Calculated properties

At the HSE06 level, an Al_Mg center in trigonal BaMg2P2 in P-3m1 shows an ε(0/+1) − Ev of 1.76 eV and an Ec − ε(0/+1) of 0.03 eV. At the MACE-MPA-0+D3(BJ) (machine-learned potential) level, a free-standing 2D crystal of ZnSnO3 (two layers, turned 180°, O over a deeper O) shows a binding energy per unit area between the two layers of 0.380 J/m². At the HSE06+D3 level, monoclinic Ag2CdP2S6 in C2/c shows a conduction-band effective mass of 0.28 m_0. At the r2SCAN + spin-orbit coupling level, electron transport in gamma-Si3N4 shows a Seebeck coefficient α for a doping density of 1e+18/cm³ at 900 K of -613 μV K⁻¹, a Seebeck coefficient α for a doping density of 1e+19/cm³ at 900 K of -416 μV K⁻¹, a Seebeck coefficient α for a doping density of 1e+20/cm³ at 900 K of -224 μV K⁻¹ and a Seebeck coefficient α for a doping density of 1e+21/cm³ at 900 K of -76 μV K⁻¹. According to r2SCAN, a-Co88Ta12 (remark: a learned potential made the glass) has a density of 10.430 g/cm3, an average atomic coordination of 12.595, an average bond length d_avg of 2.560 angstrom and a formation energy relative to the pure elements of 0.076 eV atom⁻¹. According to r2SCAN, orthorhombic La2HfO5 in Cmcm has an E_coh with spin-orbit coupling of 7.18 eV atom⁻¹. At the HSE06 level, AgPdSn2F11 in C2/m shows an ε∞ of 2.40, an optical refractive index of 1.55, a birefringence of 0.021, a R (below Eg) of 0.046 and an electronic dipole polarizability of 17.1 Å³ per formula unit. According to r2SCAN+rVV10, monoclinic TiSbTe4 in C2/m has a density of 6.17 g/cm3, a decomposition energy ΔEd (compound minus competing phases) of 30 meV per atom, an atomization energy per atom of 3.39 eV atom⁻¹ and a total DOS at the Fermi energy of 0.36 per eV per atom. According to r2SCAN, Y2Sc2Ga2O in I4/mmm has a distance between the nearest scandium and oxygen atoms of 2.15 angstrom, a distance between the nearest yttrium and oxygen atoms of 2.59 angstrom and a distance between the nearest scandium and gallium atoms of 2.94 angstrom. According to HSE06, orthorhombic KNOF2(0 0 1) surface in Pnma (O termination above N, 2 F, K and O, from the bulk band edges) has a surface electron affinity (EA) of 2.59 eV. According to r2SCAN+rVV10, cubic Rb2CaGeI6 in Fm-3m has a band center ε_5p − E_VBM of occupied I states of -1.26 eV. According to r2SCAN+rVV10, cubic AlP(110) grown on tetragonal AgGaS2(110), fit 2 (remark: this method missed its lab check) has a VBO (AlP relative to AgGaS2) of -0.03 eV and a CBO (AlP relative to AgGaS2) of 0.27 eV. At the r2SCAN level, hexagonal GdYO2 in P6_3/mmc shows a C11 of 168 GPa, a C12 of 59.8 GPa, a C13 of 72.5 GPa, a C33 of 259 GPa and a C44 of 42.6 GPa. According to r2SCAN, trigonal KTl3Cr2O8 in P-3m1 has a per-atom electron population of the occupied Cr(3d) states of 3.9, a band center ε_3d − E_VBM of occupied Cr states of -3.75 eV, a per-atom electron population of the occupied O(2p) states of 4.7 and a band center ε_2p − E_VBM of occupied O states of -2.17 eV. At the r2SCAN level, hexagonal Rb3Ga2F9 in P6_3/mmc shows a ΔEf of -3.01 eV atom⁻¹. According to r2SCAN, tetragonal BaMg2CoGa in P4/mmm has a real permittivity ε′ at 633 nm of 6.5 and an optical dielectric constant (imaginary part, 633 nm) of 18. According to r2SCAN, tetragonal NbPd6Te in P4/mmm has an unscreened plasma frequency of 3.84 eV, an rms Fermi velocity ⟨v_F²⟩^(1/2) of 4.50 ×10⁵ m/s, a ρ0λ product of 16.2 ×10⁻¹⁶ Ω m², a min. plasma freq. of 3.83 eV, a maximum plasma frequency of 3.84 eV and a ρλ product along the best axis of 15.1 ×10⁻¹⁶ Ω m². According to the Boltzmann equation for a metal (r2SCAN, scaled by Ziman's formula, with PBEsol's spin-orbit correction), rhombohedral HfZr2B6 in R-3m (spin-orbit: if heavy) has a phonon contribution to the electrical resistivity at 77 K (Ziman formula) of 0.33 uOhm cm. At the r2SCAN + spin-orbit coupling level, electron transport in tetragonal ErB2C2 in P4/mbm (remark: The undoped crystal's own electrons and holes change the coefficient by 10 μV/K or more up to 10²⁰ per cm³ at 300 K, up to 10²¹ at 600 K and up to 10²¹ at 900 K, and the second set's often at heavier doping and lower temperature too. Those values hang on the overlap, and on giving electrons and holes the same relaxation time. r2SCAN can close a real gap. In the DFT code and without spin-orbit coupling, HSE06 gives these bands no gap) shows a highest power factor normalised by the relaxation time at 300 K of 1.9 ×10¹⁰ W/(m K² s), a highest power factor normalised by the relaxation time at 600 K of 5.9 ×10¹⁰ W/(m K² s) and a highest power factor normalised by the relaxation time at 900 K of 10 ×10¹⁰ W/(m K² s). According to r2SCAN+D3, non-crystalline Si17As33Te23.5Se26.5 (remark: a learned potential made the glass) has an energy of formation (E_form) of -0.063 eV atom⁻¹. According to r2SCAN, hexagonal Hf2BSb in P6_3/mmc has a per-atom electron population of the occupied Hf(5d) states of 3.0, a DOS-weighted average of E − EF over occupied Hf 5d states of -2.58 eV, a per-atom electron population of the occupied B(2p) states of 2.7, a DOS-weighted average of E − EF over occupied B 2p states of -2.17 eV, a per-atom electron population of the occupied Sb(5s) states of 1.5 and a DOS-weighted average of E − EF over occupied Sb 5s states of -9.85 eV. According to revPBE+D3, ZrSiO4 in I41/amd has an elastic stiffness c33 of 440 GPa, an elastic stiffness c44 of 103 GPa and an elastic stiffness c66 of 46.0 GPa. In experiments on it, the C33 is 489.6 GPa (zircon), the C44 is 113.3 GPa (zircon) and the C66 is 48.5 GPa (ultrasonic pulse superposition and phase comparison). At the r2SCAN level, cubic Ti6PdPt in Pm-3 shows an average interband contribution to Im(ε) in the 800–2500 nm range of 57. According to r2SCAN, MnNi2 in I41/amd has a magnetic polarization J of 1.65 T and a spin polarisation at the Fermi level of -35 %. According to r2SCAN, orthorhombic Mg2AgZn3 in Fmmm has a ρλ figure of merit along the worst transport axis of 12.5 ×10⁻¹⁶ Ω m². At the r2SCAN level, α-CdP2 (+2% biaxial strain in the (100) plane) shows a V/N of 23.9 Å³/atom. When unstrained CdP2 (Pna21) is measured, the volume is 23.07 Å³/atom (diffraction). According to HSE06, monoclinic BaPt2SbAs in P2_1/m has a calculated SOC-corrected band gap of 0.00 eV. According to mBEEF, tetragonal AgCuSb in P4/nmm has an average DOS within approximately ±0.4 eV of the Fermi level of 0.304 states/eV per atom. At the r2SCAN level, tetragonal BaRhPdSb2 in P4/nmm shows an average Bader volume of Ba of 25.6 Å³, an average Bader volume of Rh of 21.8 Å³, an average Bader volume of Pd of 22.5 Å³ and an average Bader volume of Sb of 25.2 Å³. At the r2SCAN+rVV10 level, PtSeS on WS2 shows a binding energy per unit area of 16.2 meV/Å^2, a vdW gap width of 3.40 angstrom and an interface dipole of 0.0705 eV. According to r2SCAN+rVV10 with HSE06 band edges, cubic InSb(110) grown on rhombohedral NaHoS2(10-14) (remark: 4f levels left out) has a VBO (InSb relative to NaHoS2) of 1.50 eV and a CBO (InSb relative to NaHoS2) of -1.52 eV. At the r2SCAN level, tetragonal Ti2Pt9Zn in P4/mmm shows a DOS at EF with SOC of 0.58 per eV per atom and an E_coh with spin-orbit coupling of 5.52 eV atom⁻¹.